Calculated properties

r2SCAN run on tetragonal FeCo₅Al₄ in P4/mmm, tetragonal, (110) face finished: adsorption energy of H by r2SCAN = -0.68 eV, adsorption energy of S by r2SCAN = -2.18 eV, adsorption energy of H less that of S by r2SCAN = 1.50 eV
r2SCAN run on tetragonal Y₂MgCo₂ in P4/mbm, tetragonal finished: resistivity times mean free path along worst axis = 33.6 ×10⁻¹⁶ Ω m²
LDA run on tetragonal TaTiV₂Pd₁₂ in I4/mmm, tetragonal finished: calculated band gap = 0.00 eV
r2SCAN run on rhombohedral Zr₂Ti₃Os in R3̄m, rhombohedral, (011̄5) face finished: surface energy = 2.14 J/m²
HSE06 + spin-orbit coupling run on tetragonal AgCu₂NbSe₄ in P4̄2m, tetragonal finished: undoped carriers of each sign (900 K) = 5.4e+14 per cm³
HSE06+D3 run on β-InSe in P6₃/mmc, hexagonal finished: calculated least direct gap = 1.21 eV, density = 5.69 g/cm³, energy above competing phases = 9 meV/atom [observed: band gap = 1.34 eV (as the energy of the lowest free exciton, at 17 K, by optical absorption, on a single crystal), density = 5.55 g/cm³ (hexagonal)]
r2SCAN+rVV10 run on monoclinic KGeH in P2₁/m, monoclinic finished: rms displacement at 298 K (K, a) = 0.161 Å, rms displacement at 298 K (K, b) = 0.150 Å, rms displacement at 298 K (K, c) = 0.150 Å, rms displacement at 298 K (Ge, a) = 0.135 Å, rms displacement at 298 K (Ge, b) = 0.124 Å, rms displacement at 298 K (Ge, c) = 0.128 Å
r2SCAN run on cubic LuRu₂Ga in Fm3̄m, cubic, (331) face finished: surface energy = 1.61 J/m²